Simulation summary

r2SCAN predicts that Nb(BF4)F4 (Imm2, orthorhombic) has a magnetic moment of 0.00 μB/atom.

HSE06 gives NaBiO2 (C2/c, monoclinic) a theoretical minimum direct band gap of 2.00 eV.

r²SCAN+rVV10 gives Ba2PdUO6 (I4/m, tetragonal) a V/N of 15.5 Å³ per atom.

HSE06 predicts that CsVO2 (I-42d, tetragonal) has a HSE06 band gap of 1.58 eV.

RPBE predicts that MgInAlO4 (R3m) has a formation energy of -2.22 eV atom⁻¹.

PET-OMAD-S (machine-learned potential) predicts that rock-salt ZnS (Fm-3m, cubic) has a V/N of 15.8 Å³ per atom. As measured, ZnS (8-layer polytype, P63mc) has a volume of 19.71 Å³/atom (diffraction).

r2SCAN predicts that ZnSiN2 (R3m) (-4.5% biaxial strain in the (0001) plane) has a theoretical minimum direct band gap of 1.307 eV.

PBE predicts that a neutral C vacancy defect in Ti2HfCN2 (P3m1, trigonal) (pure-element reservoirs, 24-atom supercell) has an energy of formation of 1.38 eV.